Within PBEsol, Zr2FeZn (P4/mmm) is found to have a volume of 16.7 Å³ per atom.

Within r²SCAN+rVV10, C12H13CdCl2N5 (P-1, triclinic) is found to have an elastic constant (C44) of 6.6 GPa, an elastic constant (C55) of 6.3 GPa, an elastic constant (C66) of 8.6 GPa, an elastic constant (C14) of -2.3 GPa, an elastic constant (C15) of 0.1 GPa and an elastic constant (C16) of -2.7 GPa.

Within SevenNet-l3i5 (machine-learned potential), YAuSn (P63mc, hexagonal) is found to have a lowest optical phonon at the zone centre (negative if imaginary) of 57.84 cm⁻¹.

Within r2SCAN, Ho2SiO5 (P21/c) is found to have an electron density of states mass of 0.65 m_e, an effective density of conduction states at 300 K of 1.3e+19 per cm³ and a distance to the next conduction band of 0.32 eV.

Within HSE06 with spin–orbit coupling, mobile electrons in monoclinic arsenic selenide (P21/c, monoclinic) is found to have a Seebeck coefficient at 900 K (doping 1e+18 per cm³) of -724 μV/K, a Seebeck coefficient at 900 K (doping 1e+19 per cm³) of -526 μV/K, a Seebeck coefficient at 900 K (doping 1e+20 per cm³) of -327 μV/K and a Seebeck coefficient at 900 K (doping 1e+21 per cm³) of -133 μV/K.

HfCuSiP (P4/nmm, tetragonal) was studied in HSE06, where its calculated band gap equals 0.00 eV.

MnGaCr4S8 (F-43m, cubic) (calculated at 600 K) was studied in r2SCAN, where its frequency below which heat is carried (50%) equals 60 cm-1 and its frequency below which heat is carried (90%) equals 151 cm-1.

A 2D form of BiNO4 (Aem2, orthorhombic) (2 layers thick) was studied in rVV10, where its cleavage energy equals 0.33 J/m².

FeCo4Pt2Ga (Amm2) was studied in r2SCAN, where its formation energy equals -0.17 eV per atom.

Within r²SCAN+D3(BJ), C2H6Zn (P21/c) (remark: doubtful) is found to have a hole mass (harmonic mean over directions) of 2.448 m_e.

Within r2SCAN, Mg7Ga5Sn (Imm2, orthorhombic) is found to have a mean Bader basin volume (Mg) of 9.9 Å³, a mean Bader basin volume (Ga) of 31.8 Å³ and a mean Bader basin volume (Sn) of 38.8 Å³.

Within HSE06, NaCaF4 (C2/m) is found to have a calculated least direct gap of 2.69 eV.

PbTi2O6 (C2/m) was studied in r²SCAN with spin–orbit coupling (remark: The undoped crystal's own electrons and holes change the coefficient by 10 μV/K or more up to 10¹⁸ per cm³ at 900 K, and the second set's often at heavier doping and lower temperature too. Those values hang on the gap, and on giving electrons and holes the same relaxation time. r2SCAN usually makes a gap too narrow. HSE06 gives these bands a gap of 2.24 eV), where its undoped conductivity over relaxation time (900 K) equals 0.0023 ×10¹⁸ per Ω m s.

Sc2SbSe (R-3m, rhombohedral) was studied in r²SCAN+SOC, where its density of states within about 0.2 eV of the Fermi level equals 0.477 states/eV per atom and its mean Fermi velocity equals 5.016 10⁵ m/s.

Within r2SCAN, In5AlP4As2 (P3m1) is found to have an electron effective mass of 0.08 electron masses.

Within PBEsol, Na substituting for Cu in CuAl2O4 (Fd-3m) (1 in 4) is found to have a density of states within about 0.4 eV of the Fermi level of 0.387 states/eV per atom, a spin polarisation near the Fermi level of -67.47 %, a net spin moment of the cell of 4 μB and a largest spin moment on one atom of 0.765 μB.

Within r2SCAN, Ni2GaAl2 (P-3m1, trigonal) is found to have a nearest neighbours (Ni–Ga) of 2.42 Å and a nearest neighbours (Ni–Al) of 2.44 Å.

rhombohedral CrCl3 (R-3) was studied in LDA, where its largest spin moment on one atom equals 2.694 μB. Measurements on CrCl3 (R-3) find an ordered moment of 2.86 μB (single crystal, for Cr, 5.5 K, single-crystal neutron diffraction).

Within r2SCAN, NaIr(SO4)2 (C2/m, monoclinic) is found to have an electron mass (along b) of 0.66 m_e and an electron mass (at 3° from a) of 19 m_e.

Within HSE06, Pb3(B3O7)(NO3) (Pnma) (on the r2SCAN structure) is found to have a calculated band gap of 4.50 eV.

Within HSE06, a vacant oxygen site in polonium dioxide (Fm-3m, cubic) is found to have a transition level above valence band (+2/0) of 2.22 eV and a transition level below conduction band (+2/0) of 0.36 eV.

Within PBEsol+D4, KHF (C2/m, monoclinic) is found to have a lowest optical phonon at the zone centre (negative if imaginary) of 68.48 cm⁻¹, a mean electronic relative permittivity of 1.904 and a long-wavelength refractive index (mean over directions) of 1.380.

PbP (P-3m1, trigonal) was studied in r²SCAN+D3(BJ), where its density of states within about 0.2 eV of the Fermi level equals 0.560 states/eV per atom and its mean Fermi velocity equals 7.750 10⁵ m/s.

Within r²SCAN+U+rVV10, Cs3WCl7 (P4/mbm, tetragonal) is found to have an energy above hull of 37 meV/atom and a density of 3.88 g/cm³.